At the DD-r2SCANH with spin-orbit coupling level, Ag2ZrBr6 [P-31c] shows a calculated band-gap energy of 3.40 eV.
At the r2SCAN+rVV10 level, SrZnOS [P63mc] shows a calculated band-gap energy of 3.04 eV.
According to GW (G₀W₀@PBE), orthorhombic FeS$_{2}$ has a calculated band-gap energy of 0.76 eV.
At the DFT (PBEsol) level, Ga$_{4}$SbP$_{3}$ [P$\bar{4}$3m] shows a calculated band-gap energy of 0.33 eV.
At the DFT (PBEsol) level, Al$_{3}$InNAs$_{3}$ [Cm] shows a calculated band-gap energy of 0.43 eV.
According to DFT (PBEsol), Au2CuIn [P-6m2] has a calculated band-gap energy of 0.00 eV.
According to DFT (PBE), α-MnAs [P63/mmc] has a calculated band-gap energy of 0.00 eV. As measured, MnAs (P63/mmc) has a band gap of 0 eV (a metal, no gap).
At the r2SCAN+rVV10 level, Tl$_{3}$SbS$_{3}$ [R3m] shows a calculated band-gap energy of 0.61 eV. Measurements on it find a band gap of 1.8 eV.
At the HSE06 hybrid DFT level, SnGeCl$_{2}$F$_{2}$ [Pc] shows a calculated band-gap energy of 4.56 eV.
According to HSE06 hybrid DFT, Hg4TeS3 [P-43m] has a calculated band-gap energy of 0.00 eV.
At the r2SCAN meta-GGA level, LuPdAgSn [F-43m] shows a calculated band-gap energy of 0.00 eV.
At the PBE0@PBE level, ZnO ([0001] axis strained uniaxially by +1.5%) shows a calculated band-gap energy of 3.28 eV. In the lab, unstrained ZnO (wurtzite, P63mc) shows a band gap of 3.2 eV.
At the DFT (PBEsol) level, diamond (C) shows a calculated band-gap energy of 4.03 eV. Measurements on it find a band gap of 5.4 eV (diamond, 0 K).
At the HSE06 hybrid DFT level, KMn4SbSe3 [I4mm] shows a calculated band-gap energy of 0.00 eV.
According to HSE06 hybrid DFT, PtO$_{2}$ [R$\bar{3}$m] has a calculated band-gap energy of 2.98 eV. In experiments on PtO2 (P-3m1), the band gap is 1.3 eV (film, optical).
According to DFT (PBE), Ti$_{2}$ZrNbN$_{4}$ [P4/mmm] has a calculated band-gap energy of 0.00 eV.
At the r2SCAN+rVV10 level, PtGeSe [R3] shows a calculated band-gap energy of 0.82 eV.
According to rev-vdW-DF2, HfSiS [P4/nmm] has a calculated band-gap energy of 0.00 eV. In the lab, it shows a band gap of 0 eV (PbFCl-type tetragonal, metallic, no gap).
At the r2SCAN meta-GGA level, Au$_{5}$EuKSi$_{3}$ [P4mm] shows a calculated band-gap energy of 0.00 eV.
At the HSE06 with spin-orbit coupling level, MoPoTe [Pnma] shows a calculated band-gap energy of 1.01 eV.
According to HSE06 hybrid DFT, Na2LaBiS4 [C2] has a calculated band-gap energy of 1.88 eV.
At the HSE06 hybrid DFT level, LiSrIr [Pnma] shows a calculated band-gap energy of 0.00 eV.
At the HSE06 hybrid DFT level, SnO2 [Cm] shows a calculated band-gap energy of 2.06 eV. In experiments on SnO2 (rutile, P42/mnm), the band gap is 3.7 eV (0 K).
According to HSE06 hybrid DFT, PbSi$_{4}$C$_{5}$ [R3m] (-1.2% (0001) biaxial strain) has a calculated band-gap energy of 1.07 eV.